{"compound": "RuSe2", "space_group": "C2/m", "method": "rev-vdW-DF2", "volume [A^3/atom]": 19.6, "expt.": "RuSe2 (Pa-3): volume 17.41 Å³/atom (diffraction)"}
{"compound": "Bi2GeTe4", "space_group": "R-3m", "method": "r2SCAN+SOC", "remark": "The undoped crystal's own electrons and holes change the coefficient by 10 μV/K or more up to 10¹⁹ per cm³ at 300 K, up to 10²⁰ at 600 K and up to 10²⁰ at 900 K, and the second set's often at heavier doping and lower temperature too. Those values hang on the gap, and on giving electrons and holes the same relaxation time. r2SCAN usually makes a gap too narrow. HSE06 gives these bands a gap of 0.07 eV", "undoped Seebeck coefficient at room temperature [μV K⁻¹]": 5, "undoped Seebeck coefficient at 600 K [μV K⁻¹]": 67, "undoped Seebeck coefficient at 900 K [μV K⁻¹]": 64}
{"compound": "FeSb2O4", "space_group": "P42/mbc", "method": "r2SCAN+rVV10", "remark": "in its own antiferromagnetic order", "total magnetic moment per atom [μB/atom]": 0.00}
{"compound": "SrRuO3(010)/orthorhombic perovskite BaTiO3(100) interface", "method": "r2SCAN+rVV10", "shortest interatomic distance across the interface [Å]": 1.91, "interfacial dipole shift [eV]": -2.86}
{"compound": "YCr2B6", "space_group": "Immm", "method": "r²SCAN", "compression modulus [GPa]": 205}
{"compound": "YPt3Al9", "space_group": "R32", "method": "r²SCAN", "interband ε2 at 3 eV": 21, "interband ε2 at 5 eV": 8.2}
{"compound": "CrH6K2Li", "space_group": "P-3m1, No. 164", "method": "r2SCAN shifted to the HSE06 gap", "long-wavelength limit of the optical refractive index n∞": 1.66, "clamped-ion dielectric permittivity ε(∞)": 2.76, "refractive index at a wavelength of 589 nm": 1.70, "optical birefringence (λ → ∞)": 0.053, "birefringence Δn at 589 nm": 0.060, "Abbe number Vd": 28}
{"compound": "Ca3In3O14Si2Ta", "space_group": "P321, No. 150", "system": "cell parameters taken from Ca3Ga3Si2TaO14", "method": "HSE", "average distance from each atom to its closest neighbor [Å]": 1.855, "avg. NN distance at the In site (4 neighbors) [Å]": 2.019}
{"compound": "Hf2S3Se3Ti", "space_group": "P1, No. 1", "system": "pressure: 4.5 GPa", "method": "PET-OMAD-S+D3(BJ) (machine-learned potential)", "remark": "without LO-TO splitting", "highest phonon wavenumber at q = 0 (without LO–TO splitting) [cm^-1]": 348}
{"compound": "Sr5Bi3", "space_group": "P63/mcm", "method": "r2SCAN+rVV10", "remark": "without LO-TO splitting", "highest phonon wavenumber at q = 0 (without LO–TO splitting) [cm^-1]": 155}
{"compound": "FeNbTa2Zr2", "space_group": "C2/m, No. 12", "method": "r²SCAN", "theoretical band-gap energy [eV]": 0.00}
{"compound": "AmO8P2Rb3", "space_group": "P-3m1, No. 164", "method": "r²SCAN", "4p-projected electron count per Rb site in the occupied bands": 6.0, "occupied Rb 4p band centre relative to the VBM [eV]": -10.76, "6d-projected electron count per Am site in the occupied bands": 1.3, "occupied Am 6d band centre relative to the VBM [eV]": -5.43, "5f-projected electron count per Am site in the occupied bands": 6.2, "occupied Am 5f band centre relative to the VBM [eV]": -0.55}
{"compound": "stannite Cu2GeSe4Zn", "space_group": "I-42m, No. 121", "method": "r²SCAN", "stiffness matrix element C11 [GPa]": 93.0, "stiffness matrix element C12 [GPa]": 55.4, "stiffness matrix element C13 [GPa]": 55.8, "stiffness matrix element C33 [GPa]": 92.9, "stiffness matrix element C44 [GPa]": 41.9, "stiffness matrix element C66 [GPa]": 41.1}
{"compound": "As2K2Pd", "space_group": "Cmcm, No. 63", "method": "r2SCAN+rVV10", "4p-projected electron count per As site in the occupied bands": 3.9, "occupied As 4p band centre relative to the VBM [eV]": -2.60}
{"compound": "Cs2YbCl4", "space_group": "I4/mmm", "system": "holes", "method": "HSE06+SOC", "remark": "The holes are so heavy that they may hop rather than move in bands, which the calculation assumes", "600 K Seebeck coefficient when doped to 1e+18 carriers per cubic centimeter [μV K⁻¹]": 860, "600 K Seebeck coefficient when doped to 1e+19 carriers per cubic centimeter [μV K⁻¹]": 662, "600 K Seebeck coefficient when doped to 1e+20 carriers per cubic centimeter [μV K⁻¹]": 463, "600 K Seebeck coefficient when doped to 1e+21 carriers per cubic centimeter [μV K⁻¹]": 264}
{"compound": "OPS3Tl3", "space_group": "P6_3, No. 173", "method": "r2SCAN+rVV10", "average atomic basin volume of thallium from Bader analysis [Å³]": 33.1, "average atomic basin volume of phosphorus from Bader analysis [Å³]": 7.9, "average atomic basin volume of oxygen from Bader analysis [Å³]": 15.9, "average atomic basin volume of sulfur from Bader analysis [Å³]": 28.2}
{"compound": "CaIr2SiTi", "space_group": "I-4m2, No. 119", "method": "r²SCAN", "Vzz(Ca) [×10²¹ V/m²]": 3.64, "(Vxx − Vyy)/Vzz at the Ca site": 0.00, "magnitude of CQ(Ca) [MHz]": 3.59, "highest ν_NQR(Ca) [MHz]": 0.769, "Vzz(Ti) [×10²¹ V/m²]": 1.10, "(Vxx − Vyy)/Vzz at the Ti site": 0.00}
{"compound": "AsPtTh", "space_group": "P3m1, No. 156", "method": "r²SCAN", "Bader partial charge averaged over Th sites [e]": 1.96, "Bader partial charge averaged over Pt sites [e]": -1.30, "Bader partial charge averaged over As sites [e]": -0.66}
{"compound": "Mg3Pd2Zn9", "space_group": "Immm, No. 71", "method": "r²SCAN", "density of states at the Fermi energy [per eV per atom]": 0.33}
{"compound": "Mo6W5Zr", "space_group": "Immm, No. 71", "method": "r²SCAN", "stiffness matrix element C44 [GPa]": 109, "stiffness matrix element C55 [GPa]": 163, "stiffness matrix element C66 [GPa]": 107}
{"compound": "CaCrO7P2", "space_group": "P-1, No. 2", "method": "r2SCAN+U and HSE06", "maximum polar-mode LO frequency ωLO [cm^-1]": 1229}
{"compound": "Sr6SeS5", "space_group": "C2/m", "method": "r2SCAN+rVV10", "√⟨u_a²⟩ of Sr at 298 K [Å]": 0.092, "root-mean-square displacement of strontium atoms along b at 298 K [Å]": 0.092, "u_rms,∥c(Sr, 298 K) [Å]": 0.092, "√⟨u_a²⟩ of Se at 298 K [Å]": 0.091, "root-mean-square displacement of selenium atoms along b at 298 K [Å]": 0.091, "u_rms,∥c(Se, 298 K) [Å]": 0.091}
{"compound": "Ca2O6SnV", "space_group": "P2_1/c, No. 14", "method": "r2SCAN+U", "electron density-of-states effective mass [m_e]": 5.6, "CB effective density of states at room temperature [per cm³]": 3.4e+20, "gap to the next-higher conduction band in the same spin channel [eV]": 0.00, "energy separation to the opposite-spin conduction band minimum [eV]": 0.69, "hole mass [m_e]": 5.8, "DOS effective mass m*_DOS (holes) [m_e]": 5.6}
{"compound": "K4TeO4", "space_group": "P-1", "method": "HSE06, with r2SCAN's spin-orbit correction", "theoretical photodiode band gap [eV]": 3.08}